Simulation summary

| Compound | Symmetry | System | Functional | Remark | Volume [Å³/atom] | observed |
|---|---|---|---|---|---|---|
| CaCuZn | Pnma, orthorhombic | - | r2SCAN | - | 19 | - |
| Rb$_2$K$_2$AuBr$_2$Cl | P2/m, monoclinic | +3.6% (001) biaxial strain | LDA | - | 34 | - |
| In$_3$GaSbAs$_3$ | R3m, rhombohedral | - | r2SCAN | - | 29 | - |
| CoTeO3 | Pnma | - | PBE0 | not the ground state | 12 | - |
| oldhamite (calcium sulphide) | - | - | r²SCAN0 | - | 23 | volume 23.03 Å³/atom (diffraction) |
| Mg$_8$FeIn$_7$F$_{40}$ | C2, monoclinic | - | r2SCAN | - | 13 | - |
| La$_2$Bi$_4$O$_8$BrCl | I4/mmm, tetragonal | - | r2SCAN | - | 18 | - |
| 211 MAX phase Hf$_2$AlC | - | - | r2SCAN | - | 17 | - |